Calculated properties

* AuLaGe (space group P63mc), (0001) plane strained biaxially by -1.5%: PET-MAD-S 1.6 (machine-learned potential) (remark: doubtful) volume 23.5 Å³ per atom; vs measured: unstrained AuLaGe (P63mc): volume 23.45 Å³/atom (diffraction)
* NiGd3 (space group Cmcm): r2SCAN meta-GGA density 8.04 g/cm³, energy above competing phases -6 meV/atom, cohesive energy 4.35 eV/atom, states at Fermi level 0.82 per eV per atom
* gamma-titanium monoaluminide, P = 2 GPa: EAM (force field) volume 16.5 Å³ per atom
* TaHfSe4 (space group P2/m), 2D form, 1-layer slab: rev-vdW-DF2 cleavage energy 0.41 J/m²
* ZnTiSc2N (space group P4/mmm): r2SCAN meta-GGA shear modulus 101 GPa, Young's modulus 241 GPa
* LiCo2O4 (space group I41/amd): r2SCAN+U volume 9.0 Å³ per atom
* vacancy-ordered double perovskite cesium chlorostannate: DFT-LDA electron effective mass 0.51 electron masses
* NbHf2CN2 (space group I4mm): DFT-LDA (remark: doubtful: it includes the strain energy of another functional's geometry) formation energy -1.64 eV per atom
* α′-InAg3 (space group Pm-3m), uniaxial strain ∥ [001]: +2%: MACE-MPA-0 (machine-learned potential) energy relative to the unstrained cell 0.762 meV/atom, uniaxial stress, positive in tension 0.669 GPa
* RhNiSr2O6 (space group C2/m): r2SCAN+U magnetic moment 0.10 μB per atom
* MnLiRbO3 (space group P-1): r2SCAN+U density 3.97 g/cm³
* LuOI (lutetium oxide iodide) (space group P4/ncc): r2SCAN+rVV10 volume 23.9 Å³ per atom; vs measured: LuOI (P4/nmm): volume 22.80 Å³/atom (293 K, diffraction)
* PbSbO2Br (space group Cmcm): r2SCAN+rVV10 density 7.45 g/cm³, energy above competing phases -64 meV/atom, cohesive energy 4.01 eV/atom
* Li2CaGeO4 (space group I-42m), +3% biaxial strain in the (001) plane: rigid-ion Morse (force field) volume 11.3 Å³ per atom; vs measured: unstrained Li2CaGeO4 (I-42m): volume 10.89 Å³/atom (diffraction)
* NaGeCl3 (space group P63): HSEsol theoretical least direct gap 4.78 eV, density 2.43 g/cm³, energy above competing phases 42 meV/atom
* Fe4PrB4 (space group P42/n): DFT (PBE) density 7.09 g/cm³, energy above competing phases -47 meV/atom, states at Fermi level 0.76 per eV per atom